GeSi3 in P2/m / DFT-LDA (remark: without LO-TO splitting) / highest zone-center phonon 500 cm⁻¹; vs experimental value: Si0.75Ge0.25 (diamond-type random alloy, Fd-3m): highest zone-centre phonon = 502 cm⁻¹ (film, 300 K, Raman scattering)
Cu3ZnCo4O12 in Im-3 / HSE06 hybrid DFT / sizes of the largest moments within atomic spheres (O) 0.16 μB
Br2 F1 In1 V1 in P4/mmm / r²SCAN+U / quadrupole coupling size (V) 9.64 MHz / highest NQR line (V) 2.06 MHz / field gradient Vzz (Br) 14.7 ×10²¹ V/m² / field gradient's asymmetry (Br) 0.60 / quadrupole coupling size (Br) 110 MHz / highest NQR line (Br) 58.0 MHz
Ag (metallic silver) / BEEF-vdW / elastic constant C33 91.0 GPa / elastic constant C44 36.1 GPa / elastic constant C66 36.1 GPa; vs experimental value: C44 = 46.1 GPa (fcc, 298 K)
Ba3 Si4 Zn4 in Immm / r2SCAN meta-GGA / states at the Fermi level 0.23 per eV per atom
Pu2O(PO4)2 in Cmce / r2SCAN meta-GGA / sizes of spin moments (with spin-orbit coupling, Pu) 3.26 μB / net spin moment (with spin-orbit coupling) 7.69 μB per formula unit
C2/m Ni3Sn4(100) on F-43m ZnS(100) / r²SCAN+rVV10 with HSE06 band edges (remark: this method failed a lab check: a barrier's change between two metals on one substrate) / electron barrier 1.54 eV / hole barrier 1.86 eV
Cu1 Ni1 Rh1 Zn1(110) in F-43m, 6.1 Å film / PBEsol+DMFT / largest lasting moment of a d shell in the paramagnet 0.523 μB / largest instantaneous moment of a d shell 1.090 μB / mass enhancement of the quasiparticles 2.058
V2WPt5 in Pbam / r2SCAN meta-GGA / largest spin moment within a sphere 1.45 μB / best other order less best altermagnet -42 meV per magnetic atom
PrBr3 in P63/m, electrons / HSE06 hybrid DFT / Seebeck coefficient at 900 K (doping 1e+18 per cm³) -713 μV/K / Seebeck coefficient at 900 K (doping 1e+19 per cm³) -516 μV/K / Seebeck coefficient at 900 K (doping 1e+20 per cm³) -324 μV/K / Seebeck coefficient at 900 K (doping 1e+21 per cm³) -170 μV/K
Eu1 Fr2 I6 Na1 in Fm-3m / r²SCAN+rVV10 / magnetisation 0.15 T / spin polarisation at Fermi level 78 %
Al7 As5 P1 Sb1 in R3m / PET-OMat-S (machine-learned potential) / lowest optical phonon at the zone centre (negative if imaginary) 36.33 cm⁻¹ / mean lattice thermal conductivity at 300 K 27.86 W/(m K) / lattice thermal conductivity across the c axis at 300 K 33.49 W/(m K) / lattice thermal conductivity along the c axis at 300 K 16.60 W/(m K) / mean lattice thermal conductivity at 300 K with a single isotope of each element 28.00 W/(m K)
TlTaF8 in Amm2 / r2SCAN meta-GGA / formation energy -2.8 eV per atom
O8 P2 Sr1 Zr1 in C2/m / HSE06 hybrid DFT / calculated smallest direct gap 5.936 eV
La4Ni3O8 (La-438) in I4/mmm / HSE06 hybrid DFT / calculated band gap 1.5 eV
Pt7 Sb1 in Fm-3m / r2SCAN meta-GGA / field gradient Vzz (Sb) 0.00 ×10²¹ V/m²